Computed values

Calculations on hole transport in Cs2LiAsO4 [Cmc21] with HSE06 + spin-orbit coupling (remark: The holes are so heavy that they may hop rather than move in bands, which the calculation assumes) yield a maximum S²σ/τ at 300 K of 10 ×10¹⁰ W/(m K² s), a maximum S²σ/τ at 600 K of 12 ×10¹⁰ W/(m K² s) and a maximum S²σ/τ at 900 K of 12 ×10¹⁰ W/(m K² s). With DFT-r2SCAN, we obtain for Sr23CoNb4O32 [Cm] (remark: the magnetic order is undecided) a highest magnetic moment on any atom of 0.41 μB and a J_s of 0.00 T. With DFT-r2SCAN, we obtain for Rb2Li5B7O14 [Ama2] (remark: signs depend on the cell's orientation) a r23^el of 0.28 pm/V, a r42^el of 0.28 pm/V, a r13^el of 0.28 pm/V, a r33^el of -0.38 pm/V and a r51^el of 0.27 pm/V. With DFT-r2SCAN, we obtain for BaHfPt [P4/nmm] a wavelength of the reflectance dip of 480 nm and a dip reflectance of 36 %. Calculations on ordered Mg0.25Hg0.75Se [I-42m] with HSE06 + spin-orbit coupling yield an intrinsic electron or hole concentration at 600 K of 1.5e+16 cm⁻³ and an intrinsic electron or hole concentration at 900 K of 2.8e+17 cm⁻³. With WC, we obtain for YCuP2 [I-4m2] a DOS within ~0.2 eV of E_F of 0.277 states/eV per atom and an average Fermi velocity of 4.592 10⁵ m/s. Calculations on Nb4AsSe [Pmma] with r2SCAN+rVV10 yield a magnetic moment of 0.00 Bohr magnetons per atom. With DFT-PBEsol, we obtain for GeZrTi2O8 [P422] a volume per atom of 9.9 Å³ per atom. Calculations on CuAl [Pmma] with DFT-PBEsol yield an incompressibility of 128 GPa. With r2SCAN with HSE06 band edges, we obtain for the V_{Ti} defect in Pb5Zr2Ti3O15 [Pmm2] (2h site at (0.5, 0.31, 0.45)) a number of unpaired spins in charge state +1 of 1, a number of unpaired spins in charge state 0 of 2 and a number of unpaired spins in charge state -4 of 0.00. With DFT-r2SCAN, we obtain for SrNi2P [R-3m] a real permittivity ε′ at 633 nm of 0.37 and an imaginary dielectric function ε_2(633 nm) of 10. Calculations on TiNbGa2As2 [P4mm] with DFT-PBEsol yield an incompressibility of 130 GPa. Calculations on AgPdSe4 [P2/c] with DFT-r2SCAN yield a real permittivity ε′ at 633 nm of 8.5 and an imaginary dielectric function ε_2(633 nm) of 14. With DFT-r2SCAN, we obtain for Sr2Mn3Sb2O2 [I4/mmm] (T = 300 K) a median group velocity of heat-carrying phonons along the direction of highest thermal conductivity of 1.6 km s⁻¹ and a κ-weighted median phonon lifetime for transport along the most conductive direction of 7.0 ps. Calculations on K2C2O4·H2O [C2/c] with DFT-r2SCAN yield a number of 2p electrons per oxygen atom in filled states of 4.8 and a centre of gravity of the occupied O 2p states with respect to the top of the valence band of -3.07 eV. With PET-OMAD-S+D3(BJ) (machine-learned potential), we obtain for Cu2GaAlO4 [P-6m2] (remark: without LO-TO splitting) a highest-frequency Γ mode without LO–TO splitting of 792 cm⁻¹. With r2SCAN+rVV10, we obtain for BaTaSbS6 [P312] a band gap pressure coefficient of -21.2 meV/GPa, a theoretical change in band gap per unit volumetric strain of 0.83 eV, a theoretical hydrostatic deformation potential of the lowest direct gap (dE/d ln V) of 0.07 eV and a bulk modulus of 39.0 GPa. With DFT-r2SCAN, we obtain for Mg3AgZn2 [P4/mmm] a Fermi-level DOS projected onto Ag 4d orbitals (per eV per Ag atom) of 0.024 and a Fermi-level DOS projected onto Zn 3d orbitals (per eV per Zn atom) of 0.004. With DFT-r2SCAN, we obtain for Hf4AuAlN2 [P-6m2] a ⟨q_Bader⟩(Hf) of 1.59 e, a ⟨q_Bader⟩(Au) of -1.51 e, a ⟨q_Bader⟩(Al) of -0.87 e and a ⟨q_Bader⟩(N) of -2.00 e. With DFT-r2SCAN, we obtain for Sc2GeP [I41/amd] a magnetic moment of 0.00 Bohr magnetons per atom. Calculations on Rh3Pt [Pm-3m] with DFT-r2SCAN yield a number of 4d electrons per rhodium atom in filled states of 8.2, a Rh 4d-band center vs. E_F (occupied states) of -2.99 eV, a number of 5d electrons per platinum atom in filled states of 8.8 and a Pt 5d-band center vs. E_F (occupied states) of -4.12 eV. With DFT-PBEsol, we obtain for YOs2Ge2 [I4/mmm] a single-crystal elastic constant C33 of 247.9 GPa, a single-crystal elastic constant C44 of 67.16 GPa, a Poisson's ratio (Voigt–Reuss–Hill average) of 0.325, a longitudinal wave speed c_L in a polycrystal of 4.622 km s⁻¹, a transverse elastic wave velocity in the polycrystal of 2.354 km s⁻¹ and a Debye temperature from elastic wave velocities of 302.9 K. Calculations on NiO [Fm-3m] (+0.8% biaxial strain in the (001) plane) with DFT-r2SCAN (remark: not the ground state) yield a maximum spin magnetic moment on a single atom of 1.695 μB, an elastic strain energy of 1.407 meV atom⁻¹ and an average in-plane stress (σ_xx + σ_yy)/2 (tensile > 0) of 3.248 GPa. In the lab, unstrained NiO (rhombohedrally distorted rocksalt, antiferromagnetic, Fm-3m) shows an ordered moment of 1.9 μB (for Ni, 7.7 K, neutron powder diffraction). Calculations on ordered Hf1.5Zr2.5N [Ibam] with DFT-r2SCAN yield a ⟨q_Bader⟩(Hf) of 0.40 e, a ⟨q_Bader⟩(Zr) of 0.57 e and a ⟨q_Bader⟩(N) of -2.01 e. Calculations on AgNi2I6 [P-31m] with r2SCAN+U+rVV10 yield a magnetic moment of 0.00 Bohr magnetons per atom. Calculations on Co3NiRh4Ga8 [Pm-3m] with DFT-r2SCAN yield a magnetic moment of 0.05 Bohr magnetons per atom. Calculations on NaSrBeF5 [C2/c] with DFT-r2SCAN yield an electron effective mass at 5° from the normal to the ab plane of 0.55 mₑ, a conduction-band effective mass at 5° from the a axis of 0.58 mₑ and an electron effective mass along the b axis of 0.62 mₑ. With r2SCAN+rVV10, we obtain for SrCuScTe2Se [Cmcm] an energy above the convex hull of 16 meV atom⁻¹, an E_coh of 4.44 eV atom⁻¹, a crystal density of 5.75 g/cm3 and a ΔH_f (incl. SOC) of -1.429 eV atom⁻¹. Calculations on U2Rh2In [P4/mbm] with DFT-r2SCAN yield a DOS at the Fermi level of 0.92 per eV per atom. Calculations on a (11-20)-oriented ordered LaAs0.5Sb0.5 surface [P63/mmc] (11.0 Å thick film) with DFT-HSE06 (remark: doubtful: the gap is so narrow that the bands may be crossed or inverted) yield a theoretical E_g (direct) of 0.273 eV. With r2SCAN+rVV10, we obtain for Cu3Ga2Sb3 [P3] a volume per atom of 21.8 Å³ per atom. Calculations on BaMn2Ru4O11 [C2/c] with DFT-r2SCAN yield a magnetic moment of 0.11 Bohr magnetons per atom.